{"compound": "Gd3OsO7", "space_group": "No. 38", "method": "DFT-HSE06", "computed bandgap energy [eV]": 2.32}
{"compound": "Ba6As3Br2Cl", "space_group": "No. 164", "method": "DFT-HSE06", "computed bandgap energy [eV]": 1.76}
{"compound": "Na2PdTe2", "space_group": "No. 36", "method": "r2SCAN+rVV10", "computed bandgap energy [eV]": 0.66}
{"compound": "Mg2Cd2TeS3", "space_group": "No. 5", "method": "HSEsol", "computed bandgap energy [eV]": 2.61}
{"compound": "La6Sb2PSe3", "space_group": "No. 12", "method": "r2SCAN+rVV10", "computed bandgap energy [eV]": 0.00}
{"compound": "BBr3", "space_group": "No. 176", "method": "GLLB-SC", "computed bandgap energy [eV]": 6.42}
{"compound": "Rb3SmEr2S6", "space_group": "No. 12", "method": "r2SCAN+rVV10", "remark": "4f levels left out", "computed bandgap energy [eV]": 2.59}
{"compound": "NpSb2O6", "space_group": "No. 12", "method": "DFT-HSE06", "computed bandgap energy [eV]": 2.01}
{"compound": "NbVFe", "space_group": "Imma", "system": "+2.4% biaxial strain in the (010) plane", "method": "MS0", "computed bandgap energy [eV]": 0.00}
{"compound": "AgAuCl2", "space_group": "No. 12", "method": "DFT-HSE06", "computed bandgap energy [eV]": 3.33}
{"compound": "BiSiTe3", "space_group": "No. 148", "method": "DFT-HSE06", "computed bandgap energy [eV]": 1.24, "expt.": "band gap 0.25 eV (infrared absorption edge)"}
{"compound": "Mg5Pd4Au", "space_group": "No. 123", "method": "DFT-r2SCAN", "computed bandgap energy [eV]": 0.00}
{"compound": "AuTeI", "space_group": "No. 14", "method": "r2SCANh", "computed bandgap energy [eV]": 1.60, "expt.": "optical gap 0.9 eV (approximate value, spectral reflectance)"}
{"compound": "CuGa15S16", "space_group": "P3m1", "method": "HSE06+D3", "computed bandgap energy [eV]": 0.92}
{"compound": "Nb2WMoC4", "space_group": "No. 156", "method": "DFT-HSE06", "computed bandgap energy [eV]": 0.00}
{"compound": "Ga6TeSe2S3", "space_group": "No. 156", "system": "+0.5% [1-100] uniaxial strain", "method": "HSE06+D3", "computed bandgap energy [eV]": 0.83}
{"compound": "Zn3BeO4", "space_group": "No. 121", "method": "DFT-r2SCAN", "computed bandgap energy [eV]": 2.14}
{"compound": "BaSrCaWO6", "space_group": "No. 16", "method": "DFT-HSE06", "computed bandgap energy [eV]": 4.35}
{"compound": "Nb2Mo3(110) slab", "space_group": "No. 123", "system": "9.0 Å slab", "method": "DFT-HSE06", "computed bandgap energy [eV]": 0.00}
{"compound": "ThOsH6", "space_group": "No. 166", "method": "PBEsol+SOC", "computed bandgap energy [eV]": 1.94}
{"compound": "TaTe2", "space_group": "P63mc", "method": "vdW-DF3-opt2", "computed bandgap energy [eV]": 0.00, "expt.": "TaTe2 (C2/m): band gap 0 eV (metallic, no gap)"}
{"compound": "Rb2CoO3", "space_group": "No. 64", "method": "DFT-HSE06", "computed bandgap energy [eV]": 3.09}
{"compound": "ThZrGe2NbN7", "space_group": "No. 35", "method": "DFT-HSE06", "computed bandgap energy [eV]": 3.15}
{"compound": "InGaAl4N2As4", "space_group": "No. 8", "method": "HISS", "computed bandgap energy [eV]": 0.00}